orthorhombic copper germanate [Pmma] by GW (G₀W₀@r2SCAN) → Z(VBM) 0.71, quasiparticle weight at the conduction band minimum 0.67
silver vanadium fluoride (Ag₂VF₆) [P4₂/mnm] by r2SCAN+U → density 4.65 g/cm3
BaAu₆Al intermetallic [R3̄m] by r²SCAN → rigidity modulus 17.6 GPa, modulus of elasticity 49.4 GPa, Poisson's coefficient ν 0.41, density 12.4 g/cm3, bulk modulus of elasticity 86.4 GPa, universal anisotropic index 3.0
copper zinc sulfide (CuZnS₂) [P4̄m2] by r²SCAN → calculated electronic band gap 0.00 eV
lithium manganese iodide (LiMnI₄) [P2/m] by r2SCAN+U+rVV10 → spontaneous magnetization 0.24 T, spin polarization ratio at the Fermi level 93 %
barium zincate [P3₁21] by HSE06, on the structure from r2SCAN0 → optical dielectric constant ε∞ calculated with HSE06 3.60
lithium manganese gallium oxide (Li₂Mn₃GaO₈) [C2/m] by r2SCAN+U → stiffness matrix element C46 19.6 GPa
CaNbAl₁₁ intermetallic [C2/m] by r²SCAN → absorption cross section per particle volume (C_abs/V) for a small sphere immersed in water, 400 to 700 nm 8.5 μm²/μm³, absorption cross section per particle volume (C_abs/V) for a small sphere immersed in water, 700 to 1350 nm 2.6 μm²/μm³
KIrS2 [P-3m1], on the lattice of KIrSe2 by PBEsol0 → calculated electronic band gap 2.90 eV
NiRh₄ intermetallic [Immm] by r²SCAN → Ni 3d orbital occupancy per atom 8.7, centroid of the occupied Ni 3d PDOS (EF = 0) -2.17 eV, Rh 4d orbital occupancy per atom 8.2, centroid of the occupied Rh 4d PDOS (EF = 0) -3.12 eV
silver by HSE06+D3 → cell volume per atom 16.5 Å3/atom [measured: volume = 16.87 Å³/atom (diffraction)]
gold(III) chloride [P2₁/c], at p = 4 GPa by rev-vdW-DF2 (remark: doubtful) → CBM effective mass 2.02 m_e
alpha-quartz silica, interstitial fluorine by r2SCAN with HSE06 band edges → zero-phonon line for electron capture in charge state 0 5.63 eV, average phonon energy ⟨ħω⟩ for electron trapping at a defect of charge 0 106 meV, peak emission energy Eem for electron capture at charge 0 (if radiative) 4.64 eV, photoluminescence linewidth at 300 K for recombination of a conduction-band electron with the defect in charge state 0 0.78 eV
chromium beryllium carbide (CrBeC₂) [I4̄2d] by r²SCAN → bulk modulus 173 GPa
amorphous NdScO3 on Si by r2SCAN with hybrid band edges (remark: a learned potential made the glass; this method failed its lab check; 4f levels left out) → conduction band discontinuity (NdScO₃ relative to Si) 1.686 eV, valence band discontinuity (barrier for holes) 2.557 eV
magnesium selenide [I4/m] by r2SCAN+rVV10 → energy above hull (E_hull) 129 meV/atom, E_coh 3.60 eV/atom, density 2.81 g/cm3 [measured: MgSe (phase not stated): cohesive energy = 662 kJ/mol (heats of formation); MgSe (rock salt, Fm-3m): density = 4.2 g/cm³]
Y₄As₃S [I4/mmm] by r²SCAN → 300 K resistivity of 8-nm-wide square nanowires calculated with the r²SCAN functional 39.1 μΩ-cm
magnesium zinc hafnium oxide (MgZnHfO₄) [Imma] by r²SCAN → energy above hull (E_hull) 59 meV/atom, E_coh 5.87 eV/atom, density 6.78 g/cm3, spin-orbit-corrected formation energy per atom -2.886 eV/atom
lanthanum yttrium gallium silicide (LaYGa₂Si₂) [P3̄m1], at the lattice parameters of LaYGa₂Al₂ by PBEsol → average nearest-neighbor distance ⟨dNN⟩ 2.717 angstrom, average Si-site bond length (3 nearest neighbors) 2.486 angstrom
Hf₃Co₈Zn intermetallic [R3m] by r²SCAN → density of states at the Fermi level 0.97 per eV per atom
Ge₃C [P3̄m1] by PBEsol → density of states N(E) averaged over approximately EF ± 0.2 eV 0.207 states/eV per atom, Hill-averaged shear modulus GH 48.93 GPa, Young's modulus (Voigt–Reuss–Hill average) 124.9 GPa, c11 140.0 GPa, c12 61.48 GPa, c13 55.26 GPa
K₂Cu₃Se₄O₁₂ [C2/m] by r2SCAN+U → calculated electronic band gap 1.62 eV
Pt2GaCrO8 [Cmmm] by r²SCAN → abs(m_spin) on Cr (SOC) 1.68 μ_B, total spin magnetic moment with spin-orbit coupling 1.23 μB per formula unit
barium erbium copper selenide (BaErCuSe₃) [Cmcm] by r2SCAN and r2SCAN+rVV10 → electronic part of the relative permittivity (εel) 6.79, phonon contribution to the static permittivity 7.54, real part of the refractive index 2.61, linear birefringence 0.159, normal-incidence reflectivity from ε∞ 0.198, αe 23.6 Å³ per formula unit